Simulation summary

[DD-RSH-CAM] anatase-type ZrO₂ [I4₁/amd, tetragonal]: calculated Eg = 6.92 eV; vs measured: ZrO2 (phase not stated): band gap 5.8 eV (indirect)
[HSE06+D3(BJ)] ZrSn₃S₄Se₄ [P2/m, monoclinic]: calculated Eg = 0.92 eV
[HSE] titanium tin oxide (TiSn₉O₂₀) [Cmmm, orthorhombic]: calculated Eg = 3.07 eV
[SOGGA] ordered In₀.₅Ga₀.₅As₀.₂₅P₀.₇₅ [R3m, rhombohedral], at 1 GPa: calculated Eg = 0.00 eV
[HSE] BaSrCu3AmO7 [Pmm2]: calculated Eg = 0.00 eV
[HSE] CuSmLaBaO₅ [Cmmm, orthorhombic] (remark: 4f levels left out): calculated Eg = 3.35 eV
[HSE] W2(PO4)3 [P21/c]: calculated Eg = 1.39 eV
[HSE] barium antimonide (Ba₁₁Sb₁₀) [Immm, orthorhombic]: calculated Eg = 0.05 eV
[r2SCAN-L] Ca2Ga4SO7 [R3m]: calculated Eg = 2.31 eV
[r²SCAN] LuHfCN [P4/mmm]: calculated Eg = 0.00 eV
[r2SCANh] In₂Ge₂O₇ [Fd-3m, cubic]: calculated Eg = 3.03 eV; vs measured: In2Ge2O7 (C2/m): band gap 4.43 eV
[r²SCAN] cerium silver germanide (CeAg₂Ge₂) [I4/mmm, tetragonal]: calculated Eg = 0.00 eV; vs measured: band gap 0 eV (metallic, no gap)